Calculated properties

Within DFT-LDA, the (110) surface of Sr2Cu (I4/mmm) (8.0 Å film) is found to have a calculated energy band gap of 0.00 eV.

Within r2SCAN meta-GGA, monoclinic As4 Ni1 Pd3 Ti3 (Pm, No. 6) is found to have a calculated energy band gap of 0.00 eV.

Within DFT (PBEsol), rhombohedral Al1 As1 Ga6 Sb6 (R3m, No. 160) ((0001) in-plane biaxial strain of +2%, no out-of-plane cell relaxation) is found to have a calculated energy band gap of 0.00 eV.

orthorhombic O4 Pt1 Rh1 (Cmmm, No. 65) was studied in HSE06 hybrid DFT, where its calculated energy band gap equals 0.00 eV.

orthorhombic Bi1 O8 Sb1 Sc2 (Cmmm, No. 65) was studied in HSE06 hybrid DFT, where its calculated energy band gap equals 2.15 eV.

Within HSE06 hybrid DFT, rhombohedral H6 K2 O6 Zr1 (R-3, No. 148) is found to have a calculated energy band gap of 7.09 eV.

RbUO3Cl (P21/m) (+3% uniaxial strain along [100], other dimensions held) was studied in SOGGA11-X, where its calculated energy band gap equals 6.24 eV.

orthorhombic Al1 Fe1 H3 (Cmcm, No. 63) was studied in HSE06 hybrid DFT, where its calculated energy band gap equals 1.18 eV.

rutile HfO2 was studied in WC, where its calculated energy band gap equals 3.81 eV. Experimentally, HfO2 (phase not stated) has a band gap of 5.6 eV (approximate, gate dielectric).

Within HSE06 hybrid DFT, orthorhombic N2 O1 Ta1 Y1 (Fmm2, No. 42) (with the lattice vectors of LaTaN2O) is found to have a calculated energy band gap of 2.25 eV. As measured, unstrained N2 O1 Ta1 Y1 (alloy, Pnma) has a band gap of 2.1 eV (diffuse reflectance).

Within r2SCAN meta-GGA, cubic Hf1 Rh1 Ru1 Sc1 (F-43m, No. 216) is found to have a calculated energy band gap of 0.00 eV.

Within HSE06 hybrid DFT, trigonal Cl6 Cs1 In1 Th1 (P-31c, No. 163) is found to have a calculated energy band gap of 4.94 eV.